DFT results

With r²SCAN, we obtain for the (101) surface of BeCu2I4 [I-42m] (15.8 Å film) a surface ionization potential (IP) of 5.42 eV.

Calculations on TlSrMoF6 [P-31c] with r²SCAN+U yield an effective DOS N_v (T = 300 K) of 1.9e+20 per cm³, a spacing between the uppermost valence band and the next one of like spin of 0.02 eV and an energy separation between the spin-up and spin-down valence-band maxima of 1.51 eV.

Calculations on Rh2FeSn(101) surface [I4/mmm] (top layer Sn, then Rh) with r²SCAN yield an electron work function of 4.46 eV.

With r²SCAN, we obtain for Sr3Al2Si3 [Cmcm] an E_f of -0.39 eV per atom.

Calculations on La7AsN5 [Cmcm] with r²SCAN yield a 4p orbital population per As atom (occupied states) of 3.8, a centre of gravity of the occupied As 4p states with respect to the Fermi energy of -2.64 eV, a 2p orbital population per N atom (occupied states) of 3.9 and a centre of gravity of the occupied N 2p states with respect to the Fermi energy of -2.75 eV.

Calculations on LaCoRhAs2 [P4/nmm] with r²SCAN yield an optical dielectric constant (real part, 633 nm) of 2.3 and an ε″(633 nm) of 12.

Calculations on Sc4CoCu3 [P4/mmm] with HSE06 yield a magnetic moment of 0.10 Bohr magnetons per atom.

Calculations on TiFeSi [P-62m] with r²SCAN yield a mean atoms-in-molecules (AIM) charge on Ti of 1.38 e, a mean atoms-in-molecules (AIM) charge on Fe of -0.33 e and a mean atoms-in-molecules (AIM) charge on Si of -1.05 e.

With BEEF-vdW, we obtain for Mg2HgZn2O5 [R3m] (remark: doubtful: the gap is so narrow that the bands may be crossed or inverted) a calculated direct gap E_g,dir of 0.115 eV.

With HSE06, we obtain for WTiCrC3 [P-6m2] (P-6m2 order with 0% unlike pairs) (remark: doubtful: it includes the strain energy of another functional's geometry) an E_f of 0.08 eV per atom.

Calculations on LaCo4B [P6/mmm] with PBEsol yield a ρ_calc of 8.58 g/cm^3, an energy relative to the most stable decomposition products of 33 meV per atom and a density of states at the Fermi level of 1.07 per eV per atom.

With r²SCANh, we obtain for dolomite-type BaTi(BO3)2 an optical permittivity ε_opt of 3.62, a frequency of the lowest-lying optic mode at the zone centre of 90 1/cm and a highest Γ-point phonon frequency including LO–TO splitting of 1424 1/cm.

Calculations on YNiZnSi2 [I-4m2] with r²SCAN yield a ρλ product along the least favorable axis of 21.4 ×10⁻¹⁶ Ω m².

Calculations on N on O's site next to Si on Zr's site in monoclinic ZrO2 [P21/c] with HSE06 (remark: N_O–Si_Zr(+5) can rearrange into a lower defect; N_O–Si_Zr(+5) may not be converged) yield a binding energy E_b (energy released on pairing) for N_O[5+] + Si_Zr[0] → (N_O-Si_Zr)[5+] of 2.02 eV.

With r²SCAN, we obtain for YAu3Ga [Pnma] a nearest-neighbour bond length d(Au–Ga) of 2.49 Å, a distance between nearest gold atoms of 2.74 Å and a nearest-neighbour bond length d(Y–Au) of 3.00 Å.

Calculations on a chlorine-for-oxygen substitution in orthorhombic Lu2Mo3O12 (8d (0.17, 0.36, 0.21), at the defect's most favourable chemical potentials) with r²SCAN with HSE06 band edges yield a formation energy for E_F in the middle of the band gap of 0.50 eV.

Measurements on Ag8SnSe6 (Pmn21) find a formation enthalpy of -320 kJ/mol, or -0.221 eV per atom (from the EMF of concentration cells). Calculations on Ag8SnSe6 [Pmn21] with HSE06, corrected for spin-orbit coupling (remark: it relaxed far from the starting structure) yield an E_f of -0.25 eV per atom.

With r²SCAN, we obtain for CaN(31-1) surface [C2/m] (top layer Ca, then CaN2, from the bulk band edges) a surface ionization potential (IP) of 2.67 eV.

Calculations on an osmium-for-iridium substitution in MoIrO6 [P4/mnc] (substitution level 1/4) with HSE06 (remark: doubtful: the cell isn't fully relaxed) yield a substitution energy of -3.29 eV.

Calculations on VAs2O7 [P21] with r²SCAN+U yield an elastic tensor component C46 of -21.1 GPa.

Experiment gives Rb2Cd(SeO3)2 (R-3m) a band gap of 4.75 eV (powder, UV-vis diffuse reflectance). With GW (G₀W₀@r²SCAN), we obtain for Rb2Cd(SeO3)2 [R-3m] a calculated smallest direct gap of 6.75 eV, a quasiparticle weight at the valence band maximum of 0.79, a spectral weight of the quasiparticle peak at the CBM of 0.85, a calculated SOC-corrected band gap of 6.50 eV and a calculated minimum direct band gap with spin-orbit coupling of 6.75 eV.

With r²SCAN, we obtain for crystalline TiYN2 on amorphous HfO2 with 7 O/nm² between them (remark: a learned potential made the glass; this method failed its lab check) a Φ_m,eff of 3.534 eV.

Calculations on HgBe2Se3 [Cc] with r²SCAN's bands fitted to HSE06's (with spin-orbit coupling) yield a band gap used in the calculation (HSE06 with spin-orbit coupling) of 2.46 eV.

Calculations on Ag4SnTe5 [I4/m] with r²SCAN+rVV10 yield a rigidity modulus of 24 GPa and a Young's modulus of 64 GPa.

Calculations on La2CrO6 [C2/c] with r²SCAN yield an electric field gradient (EFG) V_zz at lanthanum nuclei of -6.66 ×10²¹ V/m², a η_Q(La) of 0.98, a La quadrupolar coupling constant C_Q (absolute value) of 33.2 MHz, a highest NQR transition frequency for La of 6.38 MHz, an electric field gradient (EFG) V_zz at chromium nuclei of 1.44 ×10²¹ V/m² and a η_Q(Cr) of 0.59.

Calculations on the 4f core orbital of tantalum in HfTa5C5 [C2/m] (reference: tantalum, in space group 229) with r²SCAN yield an electron binding energy with the Fermi level taken as zero of 23.13 eV, a BE shift of 1.53 eV, an initial-state core-level shift of 1.36 eV and a screening contribution to ΔE_B of 0.17 eV.

With r²SCAN+rVV10, we obtain for LiSrSb [Pnma] a band gap pressure coefficient of -52.1 meV/GPa, a calculated band-gap deformation potential dE_g/d ln V of 1.92 eV, a calculated direct band gap deformation potential ∂E_g,dir/∂ln V of 1.92 eV and a bulk modulus B of 36.8 GPa.

With SevenNet-l3i5 (machine-learned potential), we obtain for MgSn4Se5 [C2/m] a bulk modulus B of 47 GPa.

With r²SCAN+rVV10, we obtain for YTe2(100) surface [P4/nmm] (top layer YTe2, then YTe2) an outward displacement of the outermost Y atoms relative to the slab centre of -0.41 Å.

Calculations on the cubic GaSb(110)/rhombohedral RbNdS2(10-14) interface with r²SCAN+rVV10 with HSE06 band edges (remark: 4f levels left out) yield a valence band step from RbNdS2 to GaSb of 1.81 eV and a conduction band step from RbNdS2 to GaSb of -0.66 eV.

With PBEsol, we obtain for Pb3Cd2S2Te3 [Cm] (at the lattice parameters of Pb3Zn2S2Te3) (remark: doubtful: a label or description may not fit the structure that was computed) a d_avg (Cd site to first-shell neighbours) of 2.773 Å.

With r²SCAN, we obtain for YMo [C2/m] (remark: the magnetic order is undecided) a magnetic moment of 0.05 Bohr magnetons per atom.